Computed values

When Hf$_{2}$GeSb$_{3}$ in P$\bar{4}$m2 is calculated with r2SCAN, the Hf 5d PDOS per atom integrated over occupied states is 3.2, the centre of gravity of the occupied Hf 5d states with respect to the Fermi energy is -2.60 eV, the Ge 4s PDOS per atom integrated over occupied states is 1.5, the centre of gravity of the occupied Ge 4s states with respect to the Fermi energy is -8.71 eV, the Ge 4p PDOS per atom integrated over occupied states is 2.8 and the centre of gravity of the occupied Ge 4p states with respect to the Fermi energy is -3.75 eV.
When Ca2NbMoO6 in C2/m is calculated with r²SCAN+U, the elastic constant C$_{44}$ is 98.1 GPa, the elastic constant C$_{55}$ is 97.1 GPa, the elastic constant C$_{66}$ is 56.7 GPa, the elastic constant C$_{15}$ is 23.0 GPa, the elastic constant C$_{25}$ is -32.8 GPa and the elastic constant C$_{35}$ is -30.0 GPa.
We ran r2SCAN on hexagonal lanthanum sesquioxide and found that its E$_{f}$ is -3.68 eV/atom. In the lab, it shows a formation enthalpy of -3.717 eV/atom (298 K, combustion calorimetry).
We ran PBEsol0 on B3 zinc monoxide (+2.4% uniaxial strain along [001]) and found that its lowest optical phonon frequency at Γ (imaginary shown as negative) is 398.5 1/cm.
When PdN$_{2}$F$_{2}$ in C2/m is calculated with r²SCAN+rVV10 and r²SCAN, the frequency ω of the strongest infrared-active mode is 443 1/cm, the intensity of the strongest IR band is 482 km/mol, the total infrared intensity is 568 km/mol and the highest LO frequency of the IR-active modes is 547 1/cm.
When Ti$_{4}$SbAsN$_{2}$ in P$\bar{6}$m2 is calculated with r2SCAN, the density of states at the Fermi energy is 0.51 per eV per atom.
When CB electrons in CuCaSF in P4/nmm is calculated with r²SCAN+SOC, the Seebeck coefficient at 900 K and a carrier concentration of 1e+18 cm⁻³ is -522 uV/K, the Seebeck coefficient at 900 K and a carrier concentration of 1e+19 cm⁻³ is -326 uV/K and the Seebeck coefficient at 900 K and a carrier concentration of 1e+20 cm⁻³ is -148 uV/K.
When Ni$_{2}$PtCo$_{3}$ in C2/m is calculated with r²SCAN+rVV10, the net spin moment is 1.25 μB/atom.
When Au$_{3}$O$_{8}$C$_{2}$ in P2$_{1}$/c is calculated with r2SCAN, the Au 5d PDOS per atom integrated over occupied states is 9.0, the occupied Au 5d band center relative to the valence band maximum is -4.35 eV, the C 2p PDOS per atom integrated over occupied states is 1.4, the occupied C 2p band center relative to the valence band maximum is -7.88 eV, the O 2p PDOS per atom integrated over occupied states is 4.7 and the occupied O 2p band center relative to the valence band maximum is -5.17 eV.
We ran HSEsol+SOC on cubic double perovskite InKCs$_{2}$Cl$_{6}$ and found that its calculated minimum direct band gap is 4.909 eV.
When GaIr$_{2}$BaGe in I4mm is calculated with r2SCAN, the average volume per atom is 20.8 Å^3/atom.
We ran PET-OMAD-S (machine-learned potential) on MgGeN2 in R-3m and found that its E$_{f}$ is -0.52 eV/atom.
When a (110)-oriented V$_{2}$Sc surface in I4/mmm (11.2 Å film) is calculated with LDA (remark: doubtful: it includes the strain energy of another functional's geometry), the specific surface energy is 2.19 J/m^2.
When MoGdRa$_{2}$O$_{6}$ in I4/mmm is calculated with r²SCAN+U, the formation energy relative to the convex hull is 0.0 meV/atom, the calculated density is 8.50 g/cm³ and the DFT+SOC formation energy is -2.979 eV/atom.
When Cd$_{2}$Sr$_{2}$NaSb$_{3}$ in Pnma is calculated with r²SCAN+rVV10, the Cd 4d PDOS per atom integrated over occupied states is 10, the occupied Cd 4d band center relative to the valence band maximum is -9.13 eV, the Sb 5s PDOS per atom integrated over occupied states is 1.8, the occupied Sb 5s band center relative to the valence band maximum is -8.97 eV, the Sb 5p PDOS per atom integrated over occupied states is 4.7 and the occupied Sb 5p band center relative to the valence band maximum is -1.93 eV.
When Zr$_{6}$Hf$_{3}$Sc in C2/m is calculated with r2SCAN, the nearest-neighbour spacing d(Hf–Hf) is 2.88 Å, the closest Hf–Zr contact distance is 2.92 Å, the nearest-neighbour spacing d(Zr–Zr) is 2.93 Å and the closest Sc–Zr contact distance is 3.04 Å.